Calculated properties

compound	space group	system	measured	functional	atomic volume [Å³/atom]
In₄Ni₁₅V	P4/mmm	-	-	r²SCAN	12.2
titanium tin carbide MAX phase	-	-	-	GGA-PBE	15.1
C₉H₁₇Cl₄N₃O₅Pt	P1̄	-	-	r2SCAN+rVV10	10.5
InSc₂Zn	Cmcm	-	-	HSEsol	20.0
Ni₆Ca₃Sb₄As₂	Immm	-	-	r²SCAN	18.8
Nb5Cr4Fe	P4/mmm	-	-	r²SCAN	14.8
catangasite (Ca₃Ga₃TaSi₂O₁₄)	P321	-	volume = 12.35 Å³/atom (diffraction)	optB86b-vdW	12.4
PbBaC₄N₄S₄	C2	-	-	SevenNet-l3i5 (machine-learned potential)	21.7
Sr₃Ge₂O₇	I4/mmm	+1.5% uniaxial strain along [110]	-	GGA-PBEsol	12.2
Rb₂GeCl₆	Fm3̄m	-	-	r2SCAN+rVV10	26.3
Ti3Mn4Al	Im-3m	-	-	r²SCAN	13.6
Pb₄SrSe₄S	Immm	-	-	GGA-PBEsol	28.1
Rb2PaWO6	Fm-3m	-	-	r²SCAN	14.7
NbTi₂Si₂	P4/mbm	+3% uniaxial strain along [110]	-	r2SCAN+SOC	15.5
CuLuO₃	Pnma	-	-	r2SCAN+U	10.9
molybdenum (Mo)	Im3̄m	+0.8% biaxial strain in the (111) plane	unstrained Mo (Im-3m): volume = 15.58 Å³/atom (diffraction)	GGA-PBEsol	15.5